Simulation summary

r2SCAN+U+rVV10 run on Cu2BCl6 (Ibam) finished: cell volume per atom = 23.2 Å³ per atom
r2SCAN+rVV10 run on Ga2Sr3Sb4 (C2/c) finished: cell volume per atom = 32.3 Å³ per atom
r2SCAN+rVV10 run on In2HgSe4 (Fd-3m) finished: cell volume per atom = 26.5 Å³ per atom; vs experiment: In2HgSe4 (I-4): volume = 28.00 Å³/atom (diffraction)
r²SCAN run on Np2LiRbS4 (Cmcm) finished: cell volume per atom = 25.7 Å³ per atom
r2SCAN+rVV10 run on MoCrGaTe4 (P-1) finished: cell volume per atom = 26.1 Å³ per atom
PET-OMat-S (machine-learned potential) run on NiMnTa2 (P4/mmm) finished: cell volume per atom = 14.5 Å³ per atom
r²SCAN run on Gd8Sc8W7TeO48 (P1) finished: cell volume per atom = 12.4 Å³ per atom
r2SCAN+rVV10 run on Nd2MgTiO6 (P21/c) finished: cell volume per atom = 11.8 Å³ per atom
r2SCAN+rVV10 run on TlRbS2 (I4/mcm) finished: cell volume per atom = 27.5 Å³ per atom
r2SCAN+rVV10 run on Sn2K2S3 (I213) finished: cell volume per atom = 31.2 Å³ per atom
SevenNet-0 (machine-learned potential) run on CoNi2Al3 (P4/mmm) finished: cell volume per atom = 11.9 Å³ per atom
r²SCAN run on GaCoHf2 (P21/m) finished: cell volume per atom = 17.3 Å³ per atom
r²SCAN run on ZnCuP2O7 (P21/c) finished: cell volume per atom = 10.8 Å³ per atom
r2SCAN+rVV10 run on NiLaAs2 (I-4m2) finished: cell volume per atom = 20.3 Å³ per atom
PET-OMat-S (machine-learned potential) run on CuTi4Te8 (F-43m) finished: cell volume per atom = 27.0 Å³ per atom
r2SCAN+rVV10 run on AgHgOF (Cmcm) finished: cell volume per atom = 15.9 Å³ per atom
r2SCAN+rVV10 run on NpBa2Cs3Se6 (C2/m) finished: cell volume per atom = 37.2 Å³ per atom
r2SCAN+rVV10 run on C16H12FeN6S4 (P21/c) finished: cell volume per atom = 12.1 Å³ per atom
r²SCAN run on ReTaB (Cmcm) finished: cell volume per atom = 12.4 Å³ per atom
r²SCAN run on Cu2InGa4 (C2/m), +3% biaxial strain in the (100) plane finished: cell volume per atom = 17.8 Å³ per atom
LDA run on rock-salt ZrC (Fm-3m) finished: cell volume per atom = 12.6 Å³ per atom; vs experiment: volume = 12.98 Å³/atom (298 K, diffraction)
r²SCAN run on Pt4WMo (C2/m), (100)-plane biaxial strain: +1.6% finished: cell volume per atom = 15.5 Å³ per atom
HSE06 run on Al6TeO12 (R-3) finished: cell volume per atom = 8.8 Å³ per atom
r²SCAN run on Ti3HfCN3 (Pm-3m) finished: cell volume per atom = 10.2 Å³ per atom